Task: estimate the r2SCAN+D4, harmonic result for Ti(SCN)2Cl2 (space group P-1).
Answer: upper edge divided by lower edge of the lowest-frequency gap in the r2SCAN phonon spectrum (set to 1 without a gap) 1.12, zero-point energy (ZPE) calculated with r2SCAN 77.3 meV atom⁻¹ and entropy of lattice vibrations at 298 K at the r2SCAN level 242.1 J/(mol K)

Task: estimate the r2SCAN, quasi-harmonic to first order, at constant pressure, with the electrons' part, if any result for Pr2CoAlO6 (space group R-3).
Answer: r2SCAN isobaric heat capacity at 300 K 191 J/(mol K)

Q: What does r2SCAN, harmonic give for sodium gallate (NaGaO2) (space group I-42d)?
A: The upper edge divided by lower edge of the lowest-frequency gap in the r2SCAN phonon spectrum (set to 1 without a gap) is 1.18, the zero-point energy (ZPE) calculated with r2SCAN is 62.5 meV atom⁻¹ and the entropy of lattice vibrations at 298 K at the r2SCAN level is 86.0 J/(mol K).

Task: estimate the GGA-PBEsol result for Cd2SeS (space group Cm).
Answer: orientation-averaged linear thermal expansion coefficient α_L(300 K) 2.928 ppm/K, macroscopic Grüneisen parameter at 300 K 0.335, constant-pressure heat capacity at 300 K 94.60 J/(mol K) and standard entropy at 298.15 K 159.96 J/(mol K)

Q: What does PET-OMAD-S (machine-learned potential) give for NaLi2Y3S6 (space group C2/m)?
A: The orientation-averaged linear thermal expansion coefficient α_L(300 K) is 29.21 ppm/K, the macroscopic Grüneisen parameter at 300 K is 2.052, the constant-pressure heat capacity at 300 K is 292.6 J/(mol K) and the standard entropy at 298.15 K is 360.6 J/(mol K).

Task: estimate the a learned potential, harmonic, on a structure that the potential relaxed and DFT didn't result for Lu3Si5H (space group P-62m) (element: Si).
Answer: upper-to-lower edge frequency ratio of the lowest phonon band gap (machine-learning potential, 1 if no gap) 1.3, zero-point energy from a machine-learned potential 53.9 meV atom⁻¹, MLIP vibrational entropy S_vib at 298 K 239.4 J/(mol K), centroid of the Si partial VDOS from a machine-learned force field (MLFF) 288 1/cm and 1D u_rms (Si, 298 K, ML potential) 0.082 Å

Q: What does PET-OMAD-S (machine-learned potential) give for rocksalt rubidium fluoride (RbF) (space group Fm-3m)?
A: The orientation-averaged linear thermal expansion coefficient α_L(300 K) is 37.07 ppm/K, the macroscopic Grüneisen parameter at 300 K is 1.763, the constant-pressure heat capacity at 300 K is 50.92 J/(mol K) and the standard entropy at 298.15 K is 81.20 J/(mol K).
Experimentally, RbF (Fm-3m) has a linear thermal expansion coefficient of 34 10⁻⁶/K (NaCl structure, 298 K, dilatometer), a Grüneisen parameter of 1.43, a heat capacity of 50.5 J/(mol K) (B1, 298.15 K) and a standard entropy of 72.8 J/(mol K) (298.15 K).

Task: estimate the PET-OMAD-S (machine-learned potential) result for A15 V3Sn.
Answer: wavenumber of the lowest-lying optical phonon at the Brillouin zone centre (negative if imaginary) 90.96 1/cm, orientation-averaged linear thermal expansion coefficient α_L(300 K) 10.11 ppm/K, macroscopic Grüneisen parameter at 300 K 1.900, constant-pressure heat capacity at 300 K 94.16 J/(mol K) and standard entropy at 298.15 K 117.88 J/(mol K)
Experiment gives it a standard entropy of 124.7 J/(mol K) (cubic, 298 K).

Task: estimate the PET-OMAD-S (machine-learned potential) result for CsCl-type LiAg (space group Pm-3m).
Answer: orientation-averaged linear thermal expansion coefficient α_L(300 K) 34.06 ppm/K, macroscopic Grüneisen parameter at 300 K 1.992, constant-pressure heat capacity at 300 K 47.16 J/(mol K) and standard entropy at 298.15 K 67.10 J/(mol K)

Task: estimate the PBEsol, harmonic result for NaPtH3 (space group Pm-3m).
Answer: ω_upper/ω_lower for the first phonon band gap (PBEsol, 1 if none) 2.68, harmonic ZPVE at the GGA-PBEsol level 114.0 meV atom⁻¹, harmonic lattice entropy at 298 K from PBEsol phonons 81.0 J/(mol K) and wavenumber of the octahedral tilting phonon from DFT-PBEsol (imaginary modes listed as negative) 532 1/cm

Task: estimate the GGA-PBEsol result for TaV3 (space group Fm-3m).
Answer: orientation-averaged linear thermal expansion coefficient α_L(300 K) 8.101 ppm/K, macroscopic Grüneisen parameter at 300 K 1.667, constant-pressure heat capacity at 300 K 99.48 J/(mol K) and standard entropy at 298.15 K 131.92 J/(mol K)

Q: What does a learned potential, harmonic, on a structure that the potential relaxed and DFT didn't give for CuSb5S8 (space group P-1)?
A: The upper-to-lower edge frequency ratio of the lowest phonon band gap (machine-learning potential, 1 if no gap) is 1, the zero-point energy from a machine-learned potential is 32.3 meV atom⁻¹ and the MLIP vibrational entropy S_vib at 298 K is 497 J/(mol K).

Task: estimate the PBEsol+DMFT at 600 K result for cubic SrVO3 (space group Pm-3m) (double counting: following, kelvin: 600).
Answer: magnetic-ion contribution to the states at the poorer edge of the DMFT gap (0 if there is no gap or a wide band sets it) 0.0 % and electronic heat capacity coefficient by DMFT 7.5 mJ/(mol K²)
In the lab, SrVO3 (Pm-3m) shows a Sommerfeld coefficient of 8.2 mJ/(mol K²) (from about 0.5 to 20 K, by heat-pulse calorimetry, on a polycrystal).

Q: What does self-consistent phonons (a learned potential corrected by r2SCAN, on DFT's structure as the potential relaxed it when warm) give for LaBeGeH (space group P3m1) (temperature: 300)?
A: The vibrational free energy F_vib at T = 300 K (SCPH, r²SCAN-corrected ML potential) is 50.2 meV atom⁻¹, the SCPH vibrational entropy S_vib at 300 K (r2SCAN-corrected potential) is 85.6 J/(mol K) and the minimum T with no imaginary phonon modes (SCPH + r²SCAN-corrected MLIP) is 0.0 K.

Q: What does PET-OMAD-S (machine-learned potential) give for bcc niobium metal (Nb) (at 8 GPa)?
A: The orientation-averaged linear thermal expansion coefficient α_L(300 K) is 8.454 ppm/K, the macroscopic Grüneisen parameter at 300 K is 1.883, the constant-pressure heat capacity at 300 K is 24.17 J/(mol K) and the standard entropy at 298.15 K is 35.23 J/(mol K).
In experiments on Nb (Im-3m) at ambient pressure, the Grüneisen parameter is 1.68 (at normal volume (V/V0 = 1)), the heat capacity is 24.6 J/(mol K) (298.15 K, evaluated compilation) and the standard entropy is 36.4 J/(mol K) (298.15 K, evaluated compilation). In experiments on Nb (bcc, Im-3m) at ambient pressure, the linear thermal expansion coefficient is 7.2 10⁻⁶/K (273 to 373 K).

Task: estimate the PET-OMAD-S (machine-learned potential) result for tantalum diarsenide (TaAs2) (space group I4/mmm).
Answer: standard entropy at 298.15 K 110.73 J/(mol K)